Simulation summary

Compound, Space group, Case, Method, Result, experiment
rock salt PbSe, Fm-3m, -, GGA-PBEsol, shear modulus (VRH average) 30.34 GPa; Young's modulus (Voigt–Reuss–Hill average) 76.65 GPa; elastic stiffness c11 138.8 GPa; elastic stiffness c12 11.54 GPa; elastic stiffness c44 17.53 GPa, "shear modulus 26.2 GPa (isotropic average of measured elastic constants), Young's modulus 64.8 GPa, C11 124 GPa (cubic), C12 19.3 GPa (rock salt, 298 K), C44 16 GPa (cubic)"
MgGeN2, R-3m, -, PET-OMAD-S (machine-learned potential), shear modulus (VRH average) 152.6 GPa; Young's modulus (Voigt–Reuss–Hill average) 362.2 GPa; elastic stiffness c11 459.5 GPa; elastic stiffness c12 116.9 GPa; elastic stiffness c13 35.58 GPa; elastic stiffness c33 446.8 GPa, -
Y2O3, P-4m2, -, PET-OMat-S (machine-learned potential), shear modulus (VRH average) 57.15 GPa; Young's modulus (Voigt–Reuss–Hill average) 146.0 GPa; elastic stiffness c11 181.0 GPa; elastic stiffness c12 99.60 GPa; elastic stiffness c13 50.60 GPa; elastic stiffness c33 219.1 GPa, "Y2O3 (Ia-3): shear modulus 66.3 GPa (single crystal, 295 K, Brillouin spectroscopy), Young's modulus 174 GPa (ceramic)"
TiW4, R-3m, -, EAM (force field), shear modulus (VRH average) 126.6 GPa; Young's modulus (Voigt–Reuss–Hill average) 322.9 GPa; elastic stiffness c11 422.0 GPa; elastic stiffness c12 159.8 GPa; elastic stiffness c13 143.6 GPa; elastic stiffness c33 417.2 GPa, -
α-Mg3Bi2, P-3m1, -, GGA-PBEsol, shear modulus (VRH average) 15.50 GPa; Young's modulus (Voigt–Reuss–Hill average) 41.22 GPa; elastic stiffness c11 64.03 GPa; elastic stiffness c12 35.65 GPa; elastic stiffness c13 22.68 GPa; elastic stiffness c33 72.89 GPa, "shear modulus 13.4 GPa (resonant ultrasound spectroscopy), Young's modulus 36 GPa (by resonant ultrasound spectroscopy)"
wurtzite BeO, P6_3mc, -, GGA-PBE, shear modulus (VRH average) 153.5 GPa; Young's modulus (Voigt–Reuss–Hill average) 370.7 GPa; elastic stiffness c11 429.1 GPa; elastic stiffness c12 119.1 GPa; elastic stiffness c13 84.47 GPa, "shear modulus 162 GPa (bromellite, 298 K), Young's modulus 310 GPa (ceramic), C11 470 GPa (bromellite, 298 K), C12 127 GPa (bromellite), C13 88 GPa (bromellite)"
FeB-type ZrSi, -, -, PET-OMAD-S (machine-learned potential), shear modulus (VRH average) 90.11 GPa; Young's modulus (Voigt–Reuss–Hill average) 220.6 GPa; Voigt-Reuss-Hill Poisson ratio ν_VRH 0.224; polycrystalline longitudinal sound velocity 6.649 km/s; shear sound speed (polycrystalline) 3.966 km/s; Debye temperature from elastic constants 505.4 K, -
rock salt KBr, -, -, PET-OMAD-S (machine-learned potential), shear modulus (VRH average) 7.85 GPa; Young's modulus (Voigt–Reuss–Hill average) 20.02 GPa; elastic stiffness c11 34.96 GPa; elastic stiffness c12 4.85 GPa; elastic stiffness c44 4.91 GPa; Voigt-Reuss-Hill Poisson ratio ν_VRH 0.276, "shear modulus 7.85 GPa, Young's modulus 26.9 GPa (cubic, single crystal), C11 34.68 GPa (NaCl type, single crystal, 298 K, adiabatic), C12 5.8 GPa (adiabatic), C44 5.1 GPa (rock-salt, single crystal, 293 K), Poisson's ratio 0.275 (rock salt, 300 K, Hill average of single-crystal constants, ultrasonic pulse)"
zinc blende BP, -, external pressure of 5 GPa, PET-OMAD-S (machine-learned potential), shear modulus (VRH average) 138.0 GPa; Young's modulus (Voigt–Reuss–Hill average) 329.1 GPa; elastic stiffness c11 321.4 GPa; elastic stiffness c12 107.2 GPa; elastic stiffness c44 163.4 GPa; Voigt-Reuss-Hill Poisson ratio ν_VRH 0.193, "BP (F-43m) at ambient pressure: shear modulus 157 GPa (polycrystal, derived from nanoindentation modulus and X-ray bulk modulus), Young's modulus 362 GPa (polycrystal, nanoindentation), C12 100 GPa (293 K), C44 190 GPa (single crystal, picosecond interferometry at room temperature), Poisson's ratio 0.19; BP (cubic, F-43m) at ambient pressure: C11 315 GPa (single crystal, 298 K)"
TaKO3, Pm-3m, external pressure of 2 GPa, GGA-PBEsol, shear modulus (VRH average) 131.6 GPa; Young's modulus (Voigt–Reuss–Hill average) 327.4 GPa; elastic stiffness c11 474.6 GPa; elastic stiffness c12 81.94 GPa; elastic stiffness c44 100.2 GPa, "TaKO3 (Pm-3m) at ambient pressure: shear modulus 124 GPa, Young's modulus 316 GPa; TaKO3 (cubic perovskite, Pm-3m) at ambient pressure: C12 102.7 GPa (single crystal, Brillouin scattering), C44 99 GPa (single crystal, Brillouin scattering); TaKO3 (cubic, Pm-3m) at ambient pressure: C11 431 GPa (single crystal, 298 K)"
chalcopyrite AlGaAs2, -, -, GFN1-xTB (tight binding), shear modulus (VRH average) 29.06 GPa; Young's modulus (Voigt–Reuss–Hill average) 75.31 GPa; elastic stiffness c11 86.93 GPa; elastic stiffness c12 48.44 GPa; elastic stiffness c13 48.59 GPa; elastic stiffness c33 88.05 GPa, -
cubic RuSe2, -, external pressure of 3 GPa, GGA-PBEsol, shear modulus (VRH average) 106.5 GPa; Young's modulus (Voigt–Reuss–Hill average) 265.9 GPa; elastic stiffness c11 369.4 GPa; elastic stiffness c12 79.28 GPa; elastic stiffness c44 86.47 GPa, -
TiSiC2, P-4m2, -, LDA, shear modulus (VRH average) 62.12 GPa; Young's modulus (Voigt–Reuss–Hill average) 169.0 GPa; elastic stiffness c11 381.0 GPa; elastic stiffness c12 71.92 GPa; elastic stiffness c13 146.2 GPa, -
3R-AlCuO2, -, -, GGA-PBEsol, shear modulus (VRH average) 82.16 GPa; Young's modulus (Voigt–Reuss–Hill average) 214.3 GPa; elastic stiffness c11 301.2 GPa; elastic stiffness c12 77.15 GPa; elastic stiffness c13 94.45 GPa, -
SiSn, P-6m2, under biaxial strain of -2.4% in the (0001) plane, GGA-PBEsol, shear modulus (VRH average) 35.35 GPa; Young's modulus (Voigt–Reuss–Hill average) 91.19 GPa; elastic stiffness c11 128.2 GPa; elastic stiffness c12 52.87 GPa; elastic stiffness c13 35.55 GPa; elastic stiffness c33 147.0 GPa, -
Zn2STe, R3m, under biaxial strain of +0.75% in the (0001) plane, GGA-PBEsol, shear modulus (VRH average) 27.25 GPa; Young's modulus (Voigt–Reuss–Hill average) 70.69 GPa; elastic stiffness c11 98.60 GPa; elastic stiffness c12 37.02 GPa; elastic stiffness c13 34.75 GPa, -
YNaSe2, R-3m, under biaxial strain of -0.8% in the (0001) plane, GGA-PBEsol, shear modulus (VRH average) 27.07 GPa; Young's modulus (Voigt–Reuss–Hill average) 67.21 GPa; elastic stiffness c11 95.18 GPa; elastic stiffness c12 26.24 GPa; elastic stiffness c13 23.81 GPa, -
ZnMgSe2, P3m1, -, PET-OMAD-S (machine-learned potential), shear modulus (VRH average) 17.71 GPa; Young's modulus (Voigt–Reuss–Hill average) 47.81 GPa; elastic stiffness c11 78.49 GPa; elastic stiffness c12 43.62 GPa; elastic stiffness c13 35.54 GPa; elastic stiffness c33 92.76 GPa, -
ZnTe, -, -, GGA-PBEsol, shear modulus (VRH average) 24.45 GPa; Young's modulus (Voigt–Reuss–Hill average) 63.23 GPa; elastic stiffness c11 72.08 GPa; elastic stiffness c12 40.38 GPa; elastic stiffness c44 32.69 GPa; highest zone-center phonon frequency of the computed cell 183.9 1/cm, "shear modulus 23.5 GPa, Young's modulus 61.1 GPa, C11 71.5 GPa (cubic, single crystal, 298 K), C12 40.8 GPa (zincblende, 298 K), C44 31.2 GPa (cubic)"
ScInN2, P3m1, +2.4% biaxial strain in the (0001) plane, GGA-PBEsol, shear modulus (VRH average) 35.72 GPa; Young's modulus (Voigt–Reuss–Hill average) 96.07 GPa; elastic stiffness c11 215.1 GPa; elastic stiffness c12 118.4 GPa; elastic stiffness c13 106.1 GPa, -
Ba4Te3Se, Pm-3m, -, PET-OMAD-S (machine-learned potential), shear modulus (VRH average) 16.79 GPa; Young's modulus (Voigt–Reuss–Hill average) 42.94 GPa; highest zone-center phonon frequency of the computed cell 109.6 1/cm; ΔE_mix vs. Fm-3m BaSe and Fm-3m BaTe 23.14 meV atom⁻¹; Voigt-Reuss-Hill Poisson ratio ν_VRH 0.279; polycrystalline longitudinal sound velocity 3.244 km/s, -
RuSi2, Fm-3m, fixed CoSi2 cell, PET-OMat-S (machine-learned potential), shear modulus (VRH average) 21.01 GPa; Young's modulus (Voigt–Reuss–Hill average) 61.82 GPa; elastic stiffness c11 378.2 GPa; elastic stiffness c12 348.7 GPa; elastic stiffness c44 26.66 GPa, -
Al3Cu2Ni, P4/mmm, -, PET-OMAD-S (machine-learned potential), shear modulus (VRH average) 34.51 GPa; Young's modulus (Voigt–Reuss–Hill average) 95.20 GPa; elastic stiffness c11 140.2 GPa; elastic stiffness c12 128.4 GPa; elastic stiffness c13 125.5 GPa; elastic stiffness c33 142.2 GPa, -
α-Ti, P63/mmc, -, PET-OMAD-S (machine-learned potential), shear modulus (VRH average) 47.74 GPa; Young's modulus (Voigt–Reuss–Hill average) 124.9 GPa; elastic stiffness c11 174.6 GPa; elastic stiffness c12 79.09 GPa; elastic stiffness c13 68.94 GPa; elastic stiffness c33 195.9 GPa, "shear modulus 43.4 GPa (single crystal, Hill average of measured single-crystal constants), Young's modulus 103 GPa (298 K, wire), C11 162.4 GPa (hcp, single crystal, 298 K), C12 92 GPa (hcp, single crystal, 298 K), C13 66 GPa (α (hcp), single crystal, 298 K), C33 180.7 GPa (single crystal)"